DFT results

Compound; Symmetry; Case; experiment; Method; Result
AuInS₂; R-3m; under uniaxial strain of -1% in the [0001] direction; -; DFT (r2SCAN); "energy relative to the unstrained cell 1.463 meV/atom; uniaxial stress, positive in tension -1.986 GPa"
SrCd₂P₂; P-3m1; -; -; DFT (r2SCAN); "vibrational free energy (50 K) 28 meV/atom; vibrational free energy (100 K) 23 meV/atom; vibrational free energy (200 K) 2 meV/atom; vibrational free energy (298 K) -31 meV/atom; vibrational free energy (600 K) -175 meV/atom; vibrational free energy (1000 K) -425 meV/atom"
NaCrVCl₆; P-31c; -; -; r²SCAN + SOC; "orbital moments (spins along c, V) -0.026 μB; orbital moments (spins along [1 −1 0], V) -0.025 μB"
alpha-quartz SiO₂; -; (01-11) facet, top layer O, then Si, from the bulk band edges; SiO2 (amorphous): surface electron affinity = 0.9 eV (298 K); DFT (r2SCAN); surface electron affinity 1.75 eV
AlYCu₂; Fm-3m; -; -; WC; "density of states within about 0.2 eV of the Fermi level 0.378 states/eV per atom; mean Fermi velocity 6.192 10⁵ m/s"
mullite-type PbAlO(BO₃); -; -; -; DFT (r2SCAN); bulk modulus 87 GPa
Co₂Pt₂Al; C2/m; -; -; TASK; "density of states within about 0.2 eV of the Fermi level 0.627 states/eV per atom; spin polarisation near the Fermi level -52.39 %; largest spin moment on one atom 1.993 μB"
alpha-Bi₂O₂(SeO₃); Aem2; -; a = 11.425, b = 16.244, c = 5.487 Å (293 K, diffraction, on the paper's own axes); DFT (r2SCAN); "lattice constant a 11.482 Å; lattice constant b 16.387 Å; lattice constant c 5.506 Å"